First-principles data

CaMn<sub>4</sub>O<sub>8</sub> in R-3m, #166; r²SCAN+U; CIELAB lightness L* 49; a* (CIELAB colour) 2; b* -12; chroma in the CIE L*a*b* colour space 13
Ag<sub>2</sub>AlBO<sub>4</sub> in I-4, #82; r²SCAN; electron polaron coupling constant α 1.49; E<sub>b</sub> (electron polaron) 86 meV; electron effective mass including polaronic renormalisation 0.53 mₑ; ⟨ħω_LO⟩ 57 meV
Rh<sub>2</sub>Sn<sub>3</sub> in P6<sub>3</sub>/mmc, #194; r²SCAN; average interband ε₂ between 800 and 2500 nm 28
Rb<sub>3</sub>YbV<sub>2</sub>O<sub>8</sub> in P-3m1, #164; r²SCAN; CBM effective mass 47.00 mₑ
Cd3Zn2TeSe4 in Imm2, holes; r²SCAN + SOC (remark: The undoped crystal's own electrons and holes change the coefficient by 10 μV/K or more up to 10¹⁸ per cm³ at 900 K, and the second set's often at heavier doping and lower temperature too. Those values hang on the gap, and on giving electrons and holes the same relaxation time. r2SCAN usually makes a gap too narrow. HSE06 gives these bands a gap of 1.21 eV); max. power factor/τ (T = 300 K) 8.1 ×10¹⁰ W/(m K² s); max. power factor/τ (T = 600 K) 15 ×10¹⁰ W/(m K² s); max. power factor/τ (T = 900 K) 20 ×10¹⁰ W/(m K² s)
Ga<sub>3</sub>OCl<sub>4</sub> in P-1, #2; r²SCAN+rVV10; mass per unit volume 3.23 g/cm³; energy relative to the most stable decomposition products 62 meV per atom; energy of cohesion 3.48 eV/atom
Na<sub>2</sub>LiPuI<sub>6</sub> in R3, #146; r²SCAN+rVV10; E(VB) − E(VB−1) in the spin channel of the valence-band maximum 0.15 eV; energy separation between the spin-up and spin-down valence-band maxima 0.88 eV
Ta<sub>11</sub>Cr in Cmmm, #65, +1.6% equibiaxial strain in (100), other strain components zero; r²SCAN; electronic DOS in a window of about ±0.4 eV centered on the Fermi energy 1.231 states/eV per atom; total energy per atom referenced to zero strain 12.03 meV per atom; half-trace of the in-plane stress tensor (compression negative) 6.609 GPa
CaAuPdGe2 in I-4m2; GGA-PBEsol; volume 19.2 Å3/atom
Fr<sub>2</sub>NaAlF<sub>6</sub> in R-3m, #166; HSE; calculated VBM–CBM gap 8.40 eV
nickel manganite in Fdd2, #43; r²SCAN+U; volume 10.8 Å3/atom; vs measured: NiMn2O4 (Fd-3m): volume = 10.77 Å³/atom (diffraction)
LaSbF<sub>8</sub> in P2<sub>1</sub>/m, #11, electron transport; HSE06 + SOC; max. power factor/τ (T = 300 K) 4.0 ×10¹⁰ W/(m K² s); max. power factor/τ (T = 600 K) 10 ×10¹⁰ W/(m K² s); max. power factor/τ (T = 900 K) 16 ×10¹⁰ W/(m K² s)